Simulation summary

* Co3PO7 in R3m: DFT-PBEsol (remark: not the ground state) formation energy -1.30 eV/atom
* trigonal PtSe2 in P-3m1: OFR2 formation energy -0.43 eV/atom
* rhombohedral MgSn3S2Se2 in R3m: r2SCAN+SOC (remark: doubtful: it includes the strain energy of another functional's geometry) formation energy -0.64 eV/atom
* Bi3SbS6 in P21/m: r2SCAN+rVV10 formation energy -0.42 eV/atom
* hexagonal CoPd3 in P6_3/mmc: DFT-r2SCAN (remark: doubtful: it includes the strain energy of another functional's geometry) formation energy 0.03 eV/atom
* monoclinic Na2PtSe3 in C2/m: DFT-r2SCAN formation energy -0.83 eV/atom
* ScP in P63/mmc, started as NiAs type: RPA@r2SCAN formation energy -1.53 eV/atom [lab value: ScP (Fm-3m): formation enthalpy = -343 kJ/mol (298 K, Knudsen effusion at 1767-2209 K)]
* C11H4F3NS in P-1: r2SCAN+rVV10 formation energy -0.27 eV/atom